DFT results

compound  symmetry  system  observed  functional  remark  result
LaCoGa4  Cmcm  -  -  r2SCAN  -  energy above hull 41 meV/atom; cohesive energy 3.82 eV/atom; states at Fermi level 0.37 per eV per atom; unenhanced Sommerfeld coefficient 5.16 mJ/(mol K²); density 7.28 g/cm³
La4SbP2Se  P2/m  -  -  r2SCAN+rVV10  -  energy above hull 21 meV/atom; cohesive energy 5.58 eV/atom; states at Fermi level 0.28 per eV per atom; unenhanced Sommerfeld coefficient 5.36 mJ/(mol K²); density 5.76 g/cm³; formation energy with spin-orbit coupling -1.891 eV/atom
Y2MgCu2  P4/mbm  -  -  r2SCAN  -  vibrational entropy (50 K) 23.5 J/(mol K); vibrational entropy (100 K) 72.5 J/(mol K); vibrational entropy (200 K) 145.5 J/(mol K); vibrational entropy (298 K) 192.5 J/(mol K); vibrational entropy (600 K) 277.5 J/(mol K); vibrational entropy (1000 K) 341.0 J/(mol K)
PdPtCuIn  F-43m  -  -  r2SCAN  -  energy above hull 36 meV/atom; cohesive energy 4.43 eV/atom; states at Fermi level 0.38 per eV per atom; unenhanced Sommerfeld coefficient 3.64 mJ/(mol K²); density 12.95 g/cm³; formation energy with spin-orbit coupling -0.396 eV/atom
PdAu  Pm-3m  -  -  r2SCAN  -  energy above hull 26 meV/atom; cohesive energy 3.85 eV/atom; states at Fermi level 0.62 per eV per atom; unenhanced Sommerfeld coefficient 2.90 mJ/(mol K²); density 15.48 g/cm³; formation energy with spin-orbit coupling -0.090 eV/atom
Sc6Fe2Pd  Immm  -  -  r2SCAN  -  energy above hull 84 meV/atom; cohesive energy 4.37 eV/atom; states at Fermi level 0.92 per eV per atom; unenhanced Sommerfeld coefficient 19.53 mJ/(mol K²); density 4.56 g/cm³
Sr4MnRuO8  P4/mmm  -  -  r2SCAN+U  -  energy above hull 11 meV/atom; states at Fermi level 0.12 per eV per atom; unenhanced Sommerfeld coefficient 3.9 mJ/(mol K²); density 5.63 g/cm³
HfNbSn  I4/mmm  -  -  PBEsol+DMFT  -  electronic heat capacity coefficient γ 4.119 mJ/(mol K²)
Sc3Mg2Zr  P4/mmm  -  -  r2SCAN  -  energy above hull 10 meV/atom; cohesive energy 3.56 eV/atom; states at Fermi level 0.82 per eV per atom; unenhanced Sommerfeld coefficient 11.58 mJ/(mol K²); density 3.21 g/cm³
Ca2Cu2Au  C2/m  -  -  r2SCAN  -  energy above hull 82 meV/atom; cohesive energy 3.43 eV/atom; states at Fermi level 0.42 per eV per atom; unenhanced Sommerfeld coefficient 4.95 mJ/(mol K²); density 6.20 g/cm³; formation energy with spin-orbit coupling -0.356 eV/atom
Hf2CrMn3  R-3m  -  -  PBEsol+DMFT  -  electronic heat capacity coefficient γ 34.434 mJ/(mol K²)
BaZn2SnBi  P4/nmm  -  -  r2SCAN+rVV10  -  energy above hull 25 meV/atom; cohesive energy 2.80 eV/atom; states at Fermi level 0.25 per eV per atom; unenhanced Sommerfeld coefficient 3.00 mJ/(mol K²); density 7.45 g/cm³; formation energy with spin-orbit coupling -0.465 eV/atom
Rh2In2Sn  -  film, in (10-10) orientation,, approximately 8 Å thick, indexed in the ordered unit cell, with Al on the outermost In sites  -  PBEsol+DMFT  -  electronic heat capacity coefficient γ 7.370 mJ/(mol K²)
La2Ni4Ga3Ge  P-4m2  -  -  r2SCAN  -  energy above hull 24 meV/atom; cohesive energy 4.48 eV/atom; states at Fermi level 0.66 per eV per atom; unenhanced Sommerfeld coefficient 15.5 mJ/(mol K²); density 7.63 g/cm³
Mo2Ru3Ni  P-6m2  shear strain of +6.75% between the [11-20] and [1-100] directions  -  PBEsol+DMFT  -  electronic heat capacity coefficient γ 20.802 mJ/(mol K²)
TiNbMoSi5  P4/mmm  -  -  PBEsol+DMFT  -  electronic heat capacity coefficient γ 15.912 mJ/(mol K²)
ErGa  Cmcm  -  -  r2SCAN  -  energy above hull 0.0 meV/atom; states at Fermi level 0.54 per eV per atom; unenhanced Sommerfeld coefficient 2.54 mJ/(mol K²); density 8.59 g/cm³; net moment without 4f moments 0.22 μB per formula unit
CrMn2SbN  P4/mmm  -  -  r2SCAN  -  energy above hull 86 meV/atom; cohesive energy 3.82 eV/atom; states at Fermi level 0.31 per eV per atom; unenhanced Sommerfeld coefficient 3.70 mJ/(mol K²); density 6.81 g/cm³; formation energy with spin-orbit coupling -0.359 eV/atom
CrCo7  P-6m2  -  -  PBEsol+DMFT  -  electronic heat capacity coefficient γ 69.512 mJ/(mol K²)
spinel ZnCr2O4  -  -  heat capacity = 128.6 J/(mol K) (powder, 298.15 K, DSC)  PBEsol, quasi-harmonic to first order, at constant pressure, with the electrons' part, if any  -  heat capacity at constant pressure at 300 K by PBEsol 130.2 J/(mol K)
YPd4Sn  Pbam  -  -  r2SCAN  -  energy above hull 50 meV/atom; cohesive energy 4.68 eV/atom; states at Fermi level 0.47 per eV per atom; unenhanced Sommerfeld coefficient 6.72 mJ/(mol K²); density 9.50 g/cm³; formation energy with spin-orbit coupling -0.717 eV/atom
SrPtCu  Imma  -  -  r2SCAN  -  energy above hull 52 meV/atom; cohesive energy 4.34 eV/atom; states at Fermi level 0.24 per eV per atom; unenhanced Sommerfeld coefficient 1.71 mJ/(mol K²); density 10.04 g/cm³; formation energy with spin-orbit coupling -0.529 eV/atom
Ta3V2Mo3  Immm  -  -  r2SCAN  -  energy above hull 51 meV/atom; cohesive energy 6.40 eV/atom; states at Fermi level 0.79 per eV per atom; unenhanced Sommerfeld coefficient 14.88 mJ/(mol K²); density 12.19 g/cm³; formation energy with spin-orbit coupling -0.144 eV/atom
Rb2PtCl6  Fm-3m  -  -  r2SCAN+rVV10  -  isochoric heat capacity (50 K) 89.1 J/(mol K); isochoric heat capacity (100 K) 149.4 J/(mol K); isochoric heat capacity (200 K) 196.2 J/(mol K); isochoric heat capacity (298 K) 210.6 J/(mol K); isochoric heat capacity (600 K) 220.5 J/(mol K); isochoric heat capacity (1000 K) 223.2 J/(mol K)
rock-salt SrSe  Fm-3m  -  -  r2SCAN  -  mean linear thermal expansion coefficient at 300 K 13.94 10⁻⁶/K; mean Grüneisen parameter at 300 K 1.444; heat capacity at constant pressure at 300 K 49.36 J/(mol K); entropy at 298.15 K 80.92 J/(mol K)
NiAl3  P42/n  -  NiAl3 (ε, Pnma): density = 3.95 g/cm³  r2SCAN  -  energy above hull 45 meV/atom; cohesive energy 4.22 eV/atom; states at Fermi level 0.35 per eV per atom; unenhanced Sommerfeld coefficient 3.28 mJ/(mol K²); density 4.10 g/cm³
TaTiCo6  Pmm2  +1% equibiaxial strain in (001)  -  PBEsol+DMFT  -  electronic heat capacity coefficient γ 39.760 mJ/(mol K²)
Ba12V4O19  C2/m  -  -  r2SCAN  -  energy above hull 16 meV/atom; cohesive energy 5.65 eV/atom; states at Fermi level 0.28 per eV per atom; unenhanced Sommerfeld coefficient 22.8 mJ/(mol K²); density 5.71 g/cm³
LaYRu2Zn  Imm2  -  -  r2SCAN  -  energy above hull 66 meV/atom; cohesive energy 4.73 eV/atom; states at Fermi level 0.53 per eV per atom; unenhanced Sommerfeld coefficient 6.25 mJ/(mol K²); density 7.97 g/cm³
a-Ti25.5Bi9.4O65.1  -  -  -  r2SCAN+rVV10  a learned potential made the glass  vibrational entropy at 300 K 2.43 k_B per atom; zero-point energy 68.2 meV/atom
BaCo2(PO4)2  P21/c  -  -  r2SCAN+U  -  vibrational entropy (50 K) 30 J/(mol K); vibrational entropy (100 K) 87 J/(mol K); vibrational entropy (200 K) 187 J/(mol K); vibrational entropy (298 K) 268 J/(mol K); vibrational entropy (600 K) 448 J/(mol K); vibrational entropy (1000 K) 601 J/(mol K)
Sc2PdAg  Fm-3m  -  -  PBEsol+DMFT  -  electronic heat capacity coefficient γ 7.356 mJ/(mol K²)